Computed values

With r2SCAN, we obtain for Ca$_4$Gd$_3$At$_{17}$ (P1, #1) a density ρ of 5.77 g/cm3 and an energy relative to the most stable decomposition products of 54 meV per atom.

Calculations on CuSnF$_6$ (P$\bar{1}$, #2) with r2SCAN (remark: the magnetic order is undecided) yield a net magnetization of 0.00 μB/atom.

With PBE, we obtain for Rh (Fm-3m) a density of states N(E) averaged over approximately E$_F$ ± 0.2 eV of 1.363 states/eV per atom and an average Fermi velocity of 5.887 10⁵ m/s.

Calculations on CsAuO (I4/mmm, #139) with r²SCAN+rVV10 yield an incompressibility of 30 GPa.

With r²SCAN+rVV10, we obtain for K$_2$OsCl$_4$F$_2$ (I4/mmm, #139) a current spin polarization along the optimal direction of 0.0 %, a maximum altermagnetic spin splitting of 0.00 eV and an average altermagnetic (AM) splitting of opposite-spin bands of 0.000 eV.

Calculations on rock-salt SrS (Fm-3m) (-0.5% uniaxial strain along [001]) with PBEsol yield an isotropic Poisson ratio (VRH) of 0.235, a polycrystalline longitudinal sound velocity of 5.179 km s⁻¹, a transverse sound velocity v$_t$ of the polycrystalline aggregate of 3.049 km s⁻¹ and a Debye temperature from elastic wave velocities of 337.5 K.

Calculations on Sc$_2$O$_2$Se (P6$_3$/mmc, #194) with r2SCAN yield a density ρ of 4.66 g/cm3, an energy relative to the most stable decomposition products of 0 meV per atom and a cohesive energy of 6.48 eV per atom.

With an optimally tuned hybrid (PBE-based, with a spin-orbit correction), we obtain for CsAuCl4 (C2/c) a calculated difference between the minimum direct gap and the fundamental gap with the optimally tuned hybrid functional of 0.07 eV.

With rev-vdW-DF2, we obtain for Y2PI2 (P-3m1) a density ρ of 5.11 g/cm3 and a Fermi-level density of states of 0.29 per eV per atom.

With r2SCAN, we obtain for La2TcH6 (Fm-3m) a density ρ of 5.93 g/cm3, a cohesive energy of 3.74 eV per atom and a Fermi-level density of states of 0.491 per eV per atom.

With r2SCAN, we obtain for ThPt2B2C (I4/mmm) a ΔH$_f$ of -0.71 eV per atom.

With r²SCAN+U, we obtain for Rb$_2$CaVF$_6$ (Fm$\bar{3}$m, #225) an incompressibility of 65 GPa.

In experiments on CsAu (Pm-3m), a = 4.263 Å (X-ray diffraction) and the density is 7.065 g/cm³ (CsCl type). Calculations on CsAu (caesium auride) (Pm$\bar{3}$m, #221) with PBEsol yield a cell parameter a of 4.148 Å, a density ρ of 7.676 g/cm3, a mean nearest-neighbour (NN) spacing of 3.592 Å, a d$_{min}$(Cs–first shell) of 3.592 Å and a largest Cs–ligand distance in the first coordination shell of 3.592 Å.

With r2SCAN, we obtain for LiFe$_3$O$_5$ (P2$_1$, #4) a density ρ of 3.56 g/cm3 and a cohesive energy of 5.00 eV per atom.

With r2SCAN, we obtain for YFeC$_2$ (Amm2, #38) a density ρ of 5.63 g/cm3, an energy relative to the most stable decomposition products of 28 meV per atom, a cohesive energy of 6.29 eV per atom and a Fermi-level density of states of 0.04 per eV per atom.

With r2SCAN, we obtain for Ti$_2$Al (I4/mmm, #139) an atomic volume of 16.6 Å³/atom.